Si5CSn4 (space group #160) by PET-OMAD-S (machine-learned potential) (remark: without LO-TO splitting) => highest-frequency Γ mode without LO–TO splitting 543 1/cm
MgLu2GeO6 (space group #146) by DFT (PBEsol) (remark: without LO-TO splitting) => highest-frequency Γ mode without LO–TO splitting 661 1/cm
BaRh2Sb2 (space group #139) by DFT-LDA (remark: without LO-TO splitting) => highest-frequency Γ mode without LO–TO splitting 216 1/cm
Rb2CuTaSe4 (space group #70) by r²SCAN+rVV10 (remark: without LO-TO splitting) => highest-frequency Γ mode without LO–TO splitting 293 1/cm
InAlSe3 (space group #12) by r²SCAN+D3(BJ) (remark: without LO-TO splitting) => highest-frequency Γ mode without LO–TO splitting 390 1/cm
BiMoN3 (space group #63), -3% biaxial strain in the (001) plane, other dimensions held by PET-OMat-S (machine-learned potential) (remark: without LO-TO splitting) => highest-frequency Γ mode without LO–TO splitting 855 1/cm
Ta3S2 (space group #39) by r2SCAN meta-GGA (remark: without LO-TO splitting) => highest-frequency Γ mode without LO–TO splitting 393 1/cm
CaLiP (space group P63/mmc) by MACE-MPA-0 (machine-learned potential) (remark: without LO-TO splitting) => highest-frequency Γ mode without LO–TO splitting 422 1/cm
VRh2Ga (space group P4/mmm) by PET-MAD-S 1.6 (machine-learned potential) (remark: without LO-TO splitting) => highest-frequency Γ mode without LO–TO splitting 276 1/cm
Ni2Au (space group #164) by DFT (PBEsol) (remark: without LO-TO splitting) => highest-frequency Γ mode without LO–TO splitting 267 1/cm
α-LiSiON by r2SCAN meta-GGA (remark: without LO-TO splitting) => highest-frequency Γ mode without LO–TO splitting 1051 1/cm
Ca2SiF8 (space group #12) by r2SCAN meta-GGA (remark: without LO-TO splitting) => highest-frequency Γ mode without LO–TO splitting 828 1/cm
Ni3O4 (space group #65) by PBEsol+U (remark: without LO-TO splitting) => highest-frequency Γ mode without LO–TO splitting 632 1/cm
chalcopyrite InGaP2 by r2SCAN meta-GGA (remark: without LO-TO splitting) => highest-frequency Γ mode without LO–TO splitting 372 1/cm; vs expt.: InGaP2 (alloy, F-43m): highest zone-centre phonon 372 cm⁻¹ (infrared transmission)
C15 ZrFe2 (space group Fd-3m) by r2SCAN meta-GGA (remark: without LO-TO splitting) => highest-frequency Γ mode without LO–TO splitting 329 1/cm
ZnIn2TiO6 (space group #146) by r2SCAN meta-GGA (remark: without LO-TO splitting) => highest-frequency Γ mode without LO–TO splitting 680 1/cm
CsKVF2Br4 (space group #119) by SevenNet-0 (machine-learned potential) (remark: without LO-TO splitting) => highest-frequency Γ mode without LO–TO splitting 638 1/cm
Sr2AuP (space group #11) by r²SCAN+rVV10 (remark: without LO-TO splitting) => highest-frequency Γ mode without LO–TO splitting 199 1/cm
LiAg4Br5 (space group #87) by DFT (PBEsol) (remark: without LO-TO splitting) => highest-frequency Γ mode without LO–TO splitting 184 1/cm
BaVNiP2 (space group I-4m2) by r2SCAN meta-GGA (remark: without LO-TO splitting) => highest-frequency Γ mode without LO–TO splitting 410 1/cm
half-Heusler MgPtSb (space group #216) by r2SCAN meta-GGA (remark: without LO-TO splitting) => highest-frequency Γ mode without LO–TO splitting 238 1/cm
K2SnAs2S6 (space group P-3) by r²SCAN+rVV10 (remark: without LO-TO splitting) => highest-frequency Γ mode without LO–TO splitting 402 1/cm
Bi3Mn2SbSeS7 (space group #8) by r²SCAN+rVV10 (remark: without LO-TO splitting) => highest-frequency Γ mode without LO–TO splitting 297 1/cm
TlNO3 (thallium(I) nitrate) (space group #160) by DFT (PBEsol) (remark: without LO-TO splitting) => highest-frequency Γ mode without LO–TO splitting 1338 1/cm
Hf4PtCu (space group #123) by HSE06 hybrid DFT (remark: without LO-TO splitting) => highest-frequency Γ mode without LO–TO splitting 174 1/cm
Ag5In (space group #189) by DFT (PBEsol) (remark: without LO-TO splitting) => highest-frequency Γ mode without LO–TO splitting 170 1/cm
DyNiB4 (space group #139) by r2SCAN meta-GGA (remark: without LO-TO splitting) => highest-frequency Γ mode without LO–TO splitting 1142 1/cm
AgCuS (silver copper sulfide) (space group #63) by r2SCAN meta-GGA (remark: without LO-TO splitting) => highest-frequency Γ mode without LO–TO splitting 304 1/cm
AgV(SO4)2 (space group #12) by r²SCAN+U (remark: without LO-TO splitting) => highest-frequency Γ mode without LO–TO splitting 1275 1/cm
W3MoSe2S6 (space group P3m1) by r²SCAN+rVV10 (remark: without LO-TO splitting) => highest-frequency Γ mode without LO–TO splitting 467 1/cm
Mg2SiO4 (magnesium orthosilicate) (space group #164) by r2SCAN meta-GGA (remark: without LO-TO splitting) => highest-frequency Γ mode without LO–TO splitting 982 1/cm; vs expt.: Mg2SiO4 (Fd-3m): highest zone-centre phonon 834 cm⁻¹ (Raman)
Hf2AgCu (space group #99) by DFT (PBEsol) (remark: without LO-TO splitting) => highest-frequency Γ mode without LO–TO splitting 173 1/cm